Calculated properties

According to DFT (PBE), Cs4SiTe4 (I-42m) has a formation energy of -0.8 eV per atom.

At the DFT (r2SCAN) level, tetragonal BaAcTl2 (P4/mmm) shows a formation energy of -0.5 eV per atom.

According to DFT (r2SCAN), monoclinic Hg2MoO4 (P2/c) has a formation energy of -1.4 eV per atom.

According to r2SCAN+rVV10, TiGeTe6 (C2/m) has a formation energy of -0.3 eV per atom.

According to DFT (PBEsol), NiAs-type TiAs (P63/mmc) has a formation energy of -1.0 eV per atom.

At the DFT (r2SCAN) level, tetragonal FrUTaO6 (P4_1) shows a formation energy of -3.1 eV per atom.

At the DFT (r2SCAN) level, KNaLa2O4 (I-4m2) shows a formation energy of -2.8 eV per atom.

According to optB86b-vdW, trigonal MgGa2As2S4 (P-3m1) has a formation energy of -0.7 eV per atom.

At the DFT (PBE) level, orthorhombic Pr3Zn11 (Immm) shows a formation energy of -0.2 eV per atom.

According to r2SCANh, monoclinic PbS2O7 (C2/c) has a formation energy of -1.4 eV per atom.

At the DFT (r2SCAN) level, La2GeMoO8 (I-4) shows a formation energy of -2.9 eV per atom.

According to r2SCAN+rVV10, triclinic NbS2Br2 (P-1) has a formation energy of -1.0 eV per atom.

At the DFT (r2SCAN) level, pyrite-type SiO2 shows a formation energy of -2.5 eV per atom. Measurements on SiO2 (alpha quartz, P3121) find a formation enthalpy of -910.94 kJ/mol.

According to PET-OMat-S (machine-learned potential), tetragonal InBN2 (P-4m2) has a formation energy of 0.0 eV per atom.

According to DFT (r2SCAN), zinc-blende MgTe has a formation energy of -1.1 eV per atom. In experiments on MgTe (P63mc), the formation enthalpy is -208 kJ/mol (powder, tabulated experimental enthalpy).

According to DFT (r2SCAN), Zr(TeO3)2 (P21) has a formation energy of -2.0 eV per atom.